Calculated properties

According to Boltzmann equation in r2SCAN, ThZnAsN (R$\bar{3}$m) has a coherence fraction κ$_C$/(κ$_P$ + κ$_C$) at 300 K from r2SCAN BTE calculations of 1.00 %, a κ$_L$ anisotropy (max/min) at 300 K from the r²SCAN phonon BTE of 2.54, a κ$_{lat}$ along the lowest-conductivity axis (T = 300 K, BTE, r²SCAN) of 3.96 W/m·K, a r2SCAN Boltzmann-equation mean phonon linewidth relative to frequency at 300 K of 1.60 %, an orientation-averaged phonon thermal conductivity at 300 K from r²SCAN Boltzmann transport calculations of 8.02 W/m·K and an isotropically averaged lattice contribution to the thermal conductivity for a crystallite size of 20 nm at 300 K (DFT, r2SCAN) of 2.46 W/m·K.
According to HSE, C$_7$H$_{10}$FO$_7$PS (P$\bar{1}$) has a calculated minimum vertical gap between the valence and conduction bands of 5.43 eV and a calculated band-gap energy (incl. SOC) of 5.43 eV.
According to r²SCAN, the scandium nickel phosphide Sc$_2$Ni$_{12}$P$_7$ (P$\bar{6}$) has a bulk modulus B$_0$ of 195 GPa.
At the SOGGA11 level, the lithium gallium telluride LiGaTe$_2$ (P3m1) (remark: doubtful: it includes the strain energy of another functional's geometry) shows a ΔH$_f$ of -0.40 eV per atom.
According to r2SCAN+U, the potassium manganese chloride KMnCl$_3$ (Pnma) has a Néel temperature of 77 K, a mean-field ordering temperature of 111 K, a Θ$_{CW}$ of -131 K, a width of the magnon spectrum of 11 meV and a maximum magnon velocity of 5.1 km s⁻¹. When it is measured, the Néel temperature is 100 K (roughly). When KMnCl3 (tetragonal) is measured, the Curie-Weiss temperature is -122 K.
At the r2SCAN+rVV10 level, Fm-3m Ag(110) on Cmcm InVO4(112) (remark: this method failed a lab check: work of separation) shows an ideal work of separation (W$_{sep}$) of 1.19 J/m^2.
According to r²SCAN, the niobium chromium carbide Nb$_2$Cr$_2$C$_3$ (C2/m) has a bulk modulus B$_0$ of 229 GPa.
According to HSE, Li on Zn's site next to a vacancy of In in InGaZnO4 (P2/m) (an ordered alloy) (remark: the host may rearrange around Li_Zn–v_In(-1); Li_Zn–v_In can rearrange into a lower defect) has a (−/3−) transition level above the valence band of 1.73 eV and a (−/3−) transition level below the conduction band of 1.25 eV.
According to r2SCAN shifted to the HSE06 gap, KCoZrS3 (P21/m) has a n(589 nm) at 25° from the a axis of 2.44, a refractive index at 589 nm at 47° to the c axis of 3.04 and a b-axis refractive index at 589 nm of 3.13.
At the r²SCAN level, the (1 1 0) surface of TiVRuSn intermetallic (F$\bar{4}$3m) (11.1 Å film) shows a workfunction of 4.34 eV.
According to r2SCAN+rVV10 with HSE06 band edges, nitrogen replacing tellurium (NTe) in CuIn$_3$P$_2$Te$_2$ (P$\bar{4}$m2) (remark: further charges may be stable) has an acceptor ionization energy (0/−) of 0.33 eV and a (0/−) acceptor level below the conduction band of 0.48 eV.
At the r2SCAN and r2SCAN+rVV10 level, CsHoSiS$_4$ (P2$_1$2$_1$2$_1$) shows a max. EO coefficient r$_{ij}$ of 0.70 pm/V, a (n³r)_max of 6.07 pm/V and a highest n³r normalized by the relative permittivity in the field direction of 0.65 pm/V.
At the HSE06 with independent particles level, the bismuth aluminum oxide BiAlO$_3$ (Cm) (wavelength: 532) shows a HSE06 absorption coefficient at 532 nm of 0 per μm, an ε$_∞$ (HSE06-IPA) of 4.83 and a V$_d$ (HSE06 bands) of 23.3.
At the G0W0 from r2SCAN level, cubic double perovskite Sr$_2$AlNbO$_6$ shows a bandgap calculated with G0W0 of 5.12 eV.
At the r²SCAN level, Pt$_2$CuGa intermetallic (Cmmm) shows a shear modulus of 68.7 GPa, a modulus of elasticity of 186 GPa, a Poisson ratio (ν) of 0.35, a calculated density of 15.5 g/cm^3, a hydrostatic bulk modulus of 212 GPa and an elastic anisotropy (universal index) of 0.66.
At the r2SCAN shifted to the HSE06 gap+SOC level, Rb$_3$NbPo$_2$Se$_2$ (Fmm2) shows a n (E ∥ a, λ = 589 nm) of 2.63, a b-axis refractive index at 589 nm of 2.71 and a refractive index along the c axis at 589 nm of 2.90.
According to r2SCAN with the coupling to phonons, the lanthanum cobalt silicide LaCoSi$_3$ (I4mm) has a r2SCAN Sommerfeld coefficient of 6.13 mJ/(mol K²).
At the r²SCAN level, the cesium plutonium fluoride Cs$_2$Pu$_2$F$_7$ (Cmmm) shows an unsigned on-site spin magnetic moment (Pu, w/ SOC) of 4.64 μ_B and a total spin moment M$_{spin}$ with spin–orbit coupling (SOC) of 10.71 μB per formula unit.
At the r²SCAN level, Mg$_7$Zn$_5$ intermetallic (C2/m) shows a ΔH$_f$ of -0.04 eV per atom.
At the r²SCAN level, the (10$\bar{1}$0) surface of strontium bismuth tantalum oxide SrBiTaO$_6$ (P$\bar{3}$1c) (top layer Bi (out of BiTa), then a half layer of O, a half layer of O, Ta (out of BiTa) and Sr$_2$O$_4$, from the bulk band edges) shows a CBM depth below vacuum of 4.23 eV.
At the r²SCAN level, YAuZn$_3$ intermetallic (P2$_1$/m) shows an Im ε$_{inter}$ at ħω = 3 eV of 11 and an Im ε$_{inter}$ at ħω = 5 eV of 6.1.
At the r2SCAN with HSE06 band edges level, a magnesium-on-vanadium antisite defect (Mg$_{\mathrm{V}}$) in magnesium vanadium nitride Mg$_2$VN$_3$ (Cmc2$_1$) (in the growth that favours it most) shows a defect formation energy at the valence band maximum (q = -3) of 9.81 eV.
At the PBEsol+DMFT at 600 K with U = 6.7 eV and a fixed double counting level, Co12Ni (R-3) (u: 6.7, double counting: fixed, bands: pbesol, kelvin: 600) shows a magnetic-ion contribution to the states at the poorer edge of the DMFT gap (0 if there is no gap or a wide band sets it) of 0.00 %.
According to HSE, Zn$_6$GaHfSnO$_4$N$_5$ (Cc) has a ΔH$_f$ of -0.93 eV per atom.
At the GGA-PBEsol level, La2AuAl7 (P4mm) shows a calculated electronic band gap of 0.00 eV.
According to r2SCAN+U, the sodium lithium cerium iodide Na$_2$LiCeI$_6$ (R3) has a volume of 38.7 Å³/atom.
According to HSE, the vacancy–silicon complex (VY–SiY) in bixbyite Y$_2$O$_3$ (remark: the host may rearrange around Si_Y–v_Y(+1)) has a total magnetisation (charge state +1) of 1 μ_B.
At the r²SCAN level, La5Ga3 (P4/ncc) shows a nearest-neighbour Ga–Ga distance of 2.65 angstrom and a first-neighbor distance r(La–Ga) of 3.11 angstrom.
According to r²SCAN, the yttrium rhenium carbide Y$_2$ReC$_2$ (Pnma) has a net magnetic moment μ of 0.00 μB/atom.
According to r2SCAN with HSE06 band edges, C on N's site in Sr2NbN3 (C2/c) (site 4e at 0 0.59 0.25, in the growth that favours it most) has a defect formation energy at the valence band maximum (q = 0) of 1.91 eV and a defect formation energy at the valence band maximum (q = -1) of 2.82 eV.
At the r²SCAN level, NaPO$_3$ (P$\bar{1}$) shows a volume of 12.7 Å³/atom. Experimentally, NaPO3 (P21/c) has a volume of 13.12 Å³/atom (diffraction).
At the r²SCAN level, ε-Fe$_3$C shows a net magnetic moment μ of 1.75 μB/atom. Experimentally, Fe3C (cementite, Pnma) has a saturation moment per atom of 1.2 μB (291 K, average per Fe atom at 18 C).